Within HSE06, InCrUO6 (P-31c) is found to have a largest sphere-integrated Cr moment magnitude of 2.45 Bohr magnetons. Within r²SCAN+rVV10, Sr2GeSe3 (No. 15) is found to have a hole effective mass m_h* at 7° from [001] of 1.3 m_e, a hole effective mass along the b axis of 1.6 m_e and a hole effective mass at 7 degrees from the direction perpendicular to the bc plane of 2.5 m_e. A niobium substitutional on thorium in β-thorium chloride was studied in HSE06, where its trap level E_t − E_v (+/0) equals 1.89 eV, its trap depth E_c − E_t (+/0) equals 3.42 eV, its trap level E_t − E_v (0/−) equals 2.82 eV, its trap depth E_c − E_t (0/−) equals 2.50 eV, its trap level E_t − E_v (−/2−) equals 4.15 eV and its trap depth E_c − E_t (−/2−) equals 1.16 eV. Ru2HfSn (No. 123) was studied in HSE06, where its bandgap calculated with spin–orbit coupling (SOC) equals 0.00 eV. Within r2SCAN, ZrRh5Si (P4/mmm) is found to have a R(450 nm) of 55 %, a R(550 nm) of 50 %, a R(633 nm) of 55 % and a R(650 nm) of 56 %. ordered Mg0.5Hg0.5Te (No. 115) (at a temperature of 300 K) was studied in r²SCAN+rVV10, where its a-axis lattice thermal conductivity of a single 100 nm grain equals 1.0 W/(m·K), its intragranular κ_lat along the b axis (grain size 100 nm) equals 1.0 W/(m·K) and its κ_L ∥ c (within one 100 nm grain) equals 0.54 W/(m·K). CaCu2SiSe4 (I-42m) was studied in r2SCAN, where its V_zz at the Ca nucleus equals 3.36 ×10²¹ V/m², its quadrupole asymmetry parameter for calcium equals 0.00, its magnitude of the Ca quadrupole coupling constant equals 3.32 MHz, its highest-frequency Ca NQR line equals 0.711 MHz, its V_zz at the Cu nucleus equals 2.22 ×10²¹ V/m² and its quadrupole asymmetry parameter for copper equals 0.00. Within HSE12, Mg2NiCu (No. 225) is found to have an electronic density of states near the Fermi level (within about 0.2 eV) of 0.294 states/eV per atom and a ⟨v_F⟩ of 11.48 10⁵ m/s. triclinic cupric tungstate was studied in B3LYP, where its theoretical bandgap energy equals 3.57 eV. In the lab, it shows a band gap of 2.25 eV. Within HSE06, Pb3O4 (P42/mbc) is found to have a theoretical smallest direct gap of 2.16 eV, a bandgap calculated with spin–orbit coupling (SOC) of 2.04 eV and a theoretical minimum vertical band gap in the presence of SOC of 2.08 eV. When it is measured, the band gap is 2.1 eV (diffuse reflectance spectroscopy). Within r²SCAN+U, Sr4CoTaO8 (No. 65) is found to have a F_vib including zero-point energy at 50 K of 58 meV/atom, a F_vib including zero-point energy at 100 K of 57 meV/atom, a F_vib including zero-point energy at 200 K of 46 meV/atom, a F_vib including zero-point energy at 298 K of 27 meV/atom, a F_vib including zero-point energy at 600 K of -69 meV/atom and a F_vib including zero-point energy at 1000 K of -252 meV/atom. Within MACE-MPA-0+D3(BJ) (machine-learned potential), ScAgHfSe4 (Imma) is found to have a cell volume per atom of 24.6 Å3/atom. ScAlCO (R-3m) was studied in r2SCAN, where its 298 K rms displacement ⟨u_c²⟩^(1/2) of scandium atoms equals 0.103 Å, its square root of the mean-square displacement (MSD) of Sc along an axis normal to c at 298 K equals 0.058 Å, its 298 K rms displacement ⟨u_c²⟩^(1/2) of aluminum atoms equals 0.055 Å, its square root of the mean-square displacement (MSD) of Al along an axis normal to c at 298 K equals 0.061 Å, its 298 K rms displacement ⟨u_c²⟩^(1/2) of carbon atoms equals 0.076 Å and its square root of the mean-square displacement (MSD) of C along an axis normal to c at 298 K equals 0.059 Å. Within r2SCAN, the 119Sn Mössbauer spectrum of Ba2Au4Ga3Sn (P-4m2) is found to have a δ(Sn) relative to CaSnO3 or SnO2 of 2.06 mm/s, an electric quadrupole splitting at the tin nucleus of 0.98 mm/s, a V_zz at the Sn nucleus of -11.8 ×10²¹ V/m² and a quadrupole asymmetry parameter for tin of 0.00. Within HSE06, LuCu6Ta7O22 (No. 5) (temperature: 300) is found to have a component of the lattice thermal conductivity tensor along c at 300 K (DFT-HSE06, BTE) of 2.51 W/(m·K). ordered Mg0.6Zn0.4S (No. 160) (in the unit cell of Cd3Zn2S5) was studied in HSE12, where its theoretical minimum direct energy gap equals 3.683 eV. Within r2SCAN, Ba3Lu2WO9 (No. 164) is found to have a shortest W–O bond length of 1.93 Å, a shortest Lu–O bond length of 2.11 Å and a shortest Ba–O bond length of 2.89 Å. marcasite-type NiSb2(010) on cubic CeO2(110) was studied in r²SCAN+rVV10 (remark: this method failed a lab check: work of separation), where its work of separation equals 1.24 J/m². Within HSEsol, FeGaGe (No. 216) (remark: doubtful: a missing or small moment may come from starting with too little spin, or none) is found to have an electronic density of states near the Fermi level (within about 0.2 eV) of 0.669 states/eV per atom and a ⟨v_F⟩ of 5.571 10⁵ m/s. Within PET-OMAD-S (machine-learned potential), CsCl-type ZnY is found to have a compression modulus of 59 GPa. As measured, it has a bulk modulus of 64.2 GPa (single crystal, from single-crystal elastic constants). Cd3Zn2TeSe4 (No. 44) (at a temperature of 300 K) was studied in r²SCAN+rVV10, where its force from third-order IFCs as % of that from second-order IFCs at classical thermal displacements equals 22, its four-phonon percentage of the total scattering rate of heat-carrying phonons equals 18 and its wave-like tunneling share of κ_L in percent equals 5. Within PBEsol, the (100) face of NiCu3 (No. 139) (8.9 Å thick film) is found to have an electronic density of states near the Fermi level (within about 0.2 eV) of 0.518 states/eV per atom. Pd2CuAl3 (No. 164) was studied in r2SCAN, where its V_zz at the Pd nucleus equals 0.28 ×10²¹ V/m², its quadrupole asymmetry parameter for palladium equals 0.00, its magnitude of the Pd quadrupole coupling constant equals 4.52 MHz, its highest-frequency Pd NQR line equals 1.36 MHz, its V_zz at the Cu nucleus equals -0.37 ×10²¹ V/m² and its quadrupole asymmetry parameter for copper equals 0.00. Within r2SCAN, Zr6AgSb2 (P-62m) is found to have an interband contribution to ε_2 at 3 eV of 12 and an interband contribution to ε_2 at 5 eV of 8.3.